DFT results

TiTaNb<sub>2</sub> [P4mm] by DFT (PBEsol) → ρ<sub>calc</sub> 9.980 g/cm3, mean nearest-neighbour distance 2.811 Å, cell parameter a 3.257 Å, lattice parameter c 6.503 Å, mean distance between the Nb site and its first-shell neighbors 2.932 Å
MoVN<sub>2</sub> [P-6m2], constrained to the NbVN<sub>2</sub> lattice by DFT (PBEsol) → electrical resistivity at 300 K 16 uOhm cm
SrAlBO<sub>4</sub> [I-4] by HSE06 hybrid DFT → calculated electronic band gap 6.4 eV
OsO<sub>2</sub> [Pbcn] by DFT (PBEsol) → enthalpy of formation -1.0 eV per atom [experiment: OsO2 (P42/mnm): formation enthalpy -294.7 kJ/mol (298 K, Kubaschewski thermochemical tables)]
KSbP<sub>2</sub>Se<sub>6</sub> [P2<sub>1</sub>] by r2SCAN+rVV10 → maximum longitudinal piezoelectric constant e<sub>33</sub> 0.55 C m⁻², piezoelectric charge coefficient d<sub>33</sub> along the direction of its maximum 15.8 pC/N, maximum longitudinal piezoelectric voltage coefficient 66.5 mV m/N, max. piezoelectric shear coefficient d<sub>shear</sub> 60.4 pC/N, hydrostatic piezoelectric charge coefficient 9.2 pC/N, minimum principal strain per unit electric field along the polar axis -26.9 pC/N
w-BN by HSE06@PBE → calculated electronic band gap 6.6 eV [experiment: BN (phase not stated): band gap 6.0 eV]
Sc<sub>2</sub>IrPd [Fm-3m] by DFT (PBEsol) → average volume per atom 17 Å³/atom
Sn<sub>2</sub>SiS<sub>4</sub> [P2<sub>1</sub>/c] by r2SCAN+rVV10 → enthalpy of formation -0.6 eV per atom